NiPt4 (121) surface in No. 87, terminated by NiPt4 over NiPt4 / r2SCAN meta-GGA / sphere-integrated magnetic moment of the topmost platinum atoms: 0.27 μ_B / sphere-integrated magnetic moment of the topmost nickel atoms: 1.21 μ_B
CuBeO2 in No. 33 / r²SCAN+U / incompressibility: 177 GPa
15R-SiC, carbon-site aluminum (Al_{C}), 3a site, fractional coordinates 0, 0, 0.05, growth limit where the defect forms most readily / r²SCAN with HSE06 band edges / formation energy with the Fermi level at midgap: 7.30 eV
zircon ThGeO4 / HSE06 hybrid DFT / high-frequency dielectric constant ε_∞: 3.55 / refr. index: 1.88 / Δn: 0.076 / sub-gap reflectivity R: 0.094 / clamped-ion polarisability: 9.46 Å³ per formula unit; vs experiment: refractive index 1.954 (at 589 nm, along c, polarizing microscope)
Co3Ir2Si5 in No. 12, uniaxial [100] strain of +0.8% / r2SCAN meta-GGA / volume: 11.9 Å³ per atom
Zr5Bi in No. 65 / r2SCAN meta-GGA / σ_abs/V for a small spherical nanoparticle in water at λ = 400–700 nm: 13 μm²/μm³ / σ_abs/V for a small spherical nanoparticle in water at λ = 700–1350 nm: 5.1 μm²/μm³
ScTaCo2Sb2 in I-42d / r2SCAN meta-GGA / mass per unit volume: 9.17 g/cm³ / decomposition energy (negative if stable): -62 meV/atom / cohesive energy: 5.02 eV atom⁻¹
Ca4Y2GeSe5 in No. 12 / HSE06 hybrid DFT / calculated lowest direct bandgap: 0.87 eV / calculated band gap including spin-orbit coupling: 0.68 eV
W2MoTe2Se2S2 in No. 156 / HSE06 hybrid DFT / calculated energy gap: 0.17 eV
CuAu-ordered CuInSe2 / r²SCAN+rVV10 / mean atoms-in-molecules (AIM) charge on Cu: 0.41 e / mean atoms-in-molecules (AIM) charge on In: 1.10 e / mean atoms-in-molecules (AIM) charge on Se: -0.76 e
Na2AgAs in Cmcm / r2SCAN meta-GGA / mass per unit volume: 4.21 g/cm³ / decomposition energy (negative if stable): -57 meV/atom / cohesive energy: 2.45 eV atom⁻¹
Sc2ZrRu3 in No. 123 / Meep, on r²SCAN / wire-grid PER at 365 nm: 49.2 dB / wire-grid polarizer transmittance at 365 nm: 60 %
Hf2ZrTa3Cr6 in No. 65 / DFT (PBEsol) / magnetization M: 0.28 Bohr magnetons per atom
CrCo2Zn2 in No. 139 / r2SCAN meta-GGA / Néel temperature: 304 K / T_ord (mean field): 410 K / magnon bandwidth W: 275 meV / max. magnon speed: 25 km s⁻¹ / minimum spin-wave velocity: 18 km s⁻¹
CH8N10 in No. 2 / r²SCAN+rVV10 / effective mass of electrons at an angle of 18° to [10−1]: 5.4 m0 / electron effective mass along a direction 24° from [100]: 9.0 m0 / electron effective mass at 15° from the normal to the ac plane: 26 m0
InS (110) surface in No. 139, terminated by InS over InS / r2SCAN meta-GGA / surface energy σ: 0.29 J/m2
NaCd2CrF8 in No. 65 / r²SCAN+U / magnetization M: 0.25 Bohr magnetons per atom
Mg2Pt4In3 in No. 64 / r2SCAN meta-GGA / density of states at the Fermi level: 0.31 per eV per atom
orthorhombic YTiO3 / r²SCAN+U / mean Y on-site force constant: 204 N/m / mean Ti on-site force constant: 300 N/m / mean O on-site force constant: 172 N/m
CsKUSe4 in No. 63 / r²SCAN+rVV10 / principal EFG component V_zz at the Cs site: 0.77 ×10²¹ V/m² / asymmetry parameter η of the Cs EFG tensor: 0.88 / modulus of the cesium nuclear quadrupole coupling e²Qq/h: 0.064 MHz / highest ν_NQR(Cs): 0.013 MHz / principal EFG component V_zz at the K site: -0.154 ×10²¹ V/m² / asymmetry parameter η of the K EFG tensor: 0.69
Lu4SnN2S in No. 187 / vdW-DF2 / volume: 19.1 Å³ per atom
Na4LaNp3Se8 in No. 166 / r²SCAN+rVV10 / formation energy relative to the convex hull: 0.0 meV/atom / cohesive energy: 4.62 eV atom⁻¹ / mass per unit volume: 6.05 g/cm³ / formation energy E_f calculated with spin–orbit coupling (SOC): -1.735 eV atom⁻¹
Cs2LiLuCl6 (111) surface in No. 225, terminated by a half layer of Li over CsCl3 / r²SCAN+rVV10 / calculated surface electronic gap: 5.51 eV
NaSbO3/AgTaO3 heterostructure grown on NdGaO3(001) / a dielectric-dependent hybrid + SOC / barrier height for holes going from the first layer to the second layer: -1.62 eV / calculated energy gap of the first layer: 3.60 eV / calculated energy gap of the second layer: 3.08 eV
ottemannite Sn2S3, temperature: 600, bands: hse06, doping: 19 / Boltzmann transport at a constant relaxation time (r²SCAN's bands fitted to HSE06's, with spin-orbit coupling) / Seebeck coefficient at 600 K and an electron concentration of 10¹⁹ cm⁻³ in the constant relaxation time approximation: -470 μV K⁻¹ / transport effective mass at an electron density of 10¹⁹ cm⁻³ and 600 K: 0.57 m0 / complexity factor at 600 K under 10¹⁹ cm⁻³ electron doping: 6.2 / peak thermoelectric power factor (PF) for electrons at 600 K with a constant relaxation time of 10 fs: 47.2 μW/(cm K²) / doping-optimised n-type power factor along the most favourable axis at 600 K for a 10 fs scattering time: 63.3 μW/(cm K²) / n-type power factor anisotropy at 600 K (best-axis peak over worst-axis value at the same doping): 2.9
Mg2VNi9 in P4/mmm / r²SCAN + SOC / orbital contribution to the V magnetic moment with spins oriented along the c axis: -0.003 μ_B / orbital magnetic moment of vanadium with spins along the a axis: -0.001 μ_B
SmSI-type HfNCl, for T = 300 K / r²SCAN+rVV10 / lattice heat conductivity: 13 W/(m K) / isotopically pure lattice thermal conductivity: 13 W/(m K) / lattice thermal conductivity including grain-boundary scattering (100 nm grains): 8.1 W/(m K) / thermal diffusivity of the lattice: 6.4 mm²/s / heat capacity at constant volume (C_v): 1.97 MJ/(m³ K) / heat-capacity-weighted anharmonic linewidth (% of frequency): 0.84
NaBi3O4Br2 (110) surface in No. 38, 7.8-Å-thick slab / HISS / surface electron affinity (EA): 2.68 eV
Rh2TaGa in No. 225 / r2SCAN meta-GGA / calculated energy gap: 0.00 eV
C9H6O3OsTe in No. 14 / r²SCAN+rVV10 / O 2p PDOS per atom integrated over occupied states: 4.4 / occupied O 2p band centre relative to the VBM: -6.26 eV / Te 5s PDOS per atom integrated over occupied states: 1.8 / occupied Te 5s band centre relative to the VBM: -10.13 eV / Te 5p PDOS per atom integrated over occupied states: 4.0 / occupied Te 5p band centre relative to the VBM: -1.85 eV
La3YZr4O14 in No. 166, holes in the valence band / HSE06 + SOC / Seebeck coefficient α for a doping density of 1e+18/cm³ at 600 K: 790 μV K⁻¹ / Seebeck coefficient α for a doping density of 1e+19/cm³ at 600 K: 592 μV K⁻¹ / Seebeck coefficient α for a doping density of 1e+20/cm³ at 600 K: 394 μV K⁻¹ / Seebeck coefficient α for a doping density of 1e+21/cm³ at 600 K: 196 μV K⁻¹
CuZn3InS5 in No. 1 / r2SCAN meta-GGA / bulk/shear modulus ratio: 2.39 / longitudinal wave velocity: 5.18 km s⁻¹ / shear sound velocity: 2.69 km s⁻¹ / average sound velocity: 3.01 km s⁻¹ / Debye characteristic temperature: 329 K / κ_L,min: 0.79 W/(m K)